Calculated properties

Q: What does Tersoff (force field) give for zinc-blende ZnO (-3% biaxial strain in the (111) plane)?
A: The average volume per atom is 11 Å^3/atom.
In experiments on unstrained ZnO (P63mc), the volume is 11.90 Å³/atom (293 K, diffraction).

Q: What does HSE give for CuRbO2 (space group Cmcm, no. 63)?
A: The calculated E_g^dir is 3.43 eV.

Q: What does GGA-PBE give for BiPt2Tb5 (space group I4/mcm, no. 140)?
A: The calculated density is 10.83 g/cm³, the ΔE vs. competing phases is 2 meV/atom and the electronic DOS g(E_F) is 0.93 per eV per atom.

Q: What does r²SCAN give for ReCuO4 (space group P-1, no. 2) (no spin)?
A: The calculated density is 2.61 g/cm³ and the atomization energy per atom is 5.19 eV per atom.
Experimentally, ReCuO4 (phase not stated) has a density of 5.7 g/cm³.

Q: What does r²SCAN give for tetragonal ZrH2?
A: The electrical resistivity at 300 K is 15 uOhm cm.

Q: What does r²SCAN give for YScSb2 (space group P4/mmm)?
A: The r2SCAN electron-phonon resistivity at 300 K in the lowest-resistivity direction is 22.28 uOhm cm, the resistivity anisotropy ρ_max/ρ_min (r2SCAN) is 1.22, the phonon-limited resistivity at 77 K from the Ziman formula (r2SCAN) is 3.86 uOhm cm, the phonon-limited temperature coefficient of resistivity α (r2SCAN, 300 K) is 0.36 % per K, the Drude relaxation time at 300 K (r2SCAN) is 41.4 fs and the ħω_p (r²SCAN) is 2.16 eV.

Q: What does HSE give for AgI (space group P63/mmc)?
A: The calculated band-gap energy is 2.2 eV.
In experiments on AgI (P63mc), the band gap is 2.8 eV.

Q: What does r2SCAN+D3(BJ) give for a sheet of ordered WS1.5Se0.5 (space group Pm, no. 6) (2 layers)?
A: The cleavage energy E_cl is 0.5 J/m².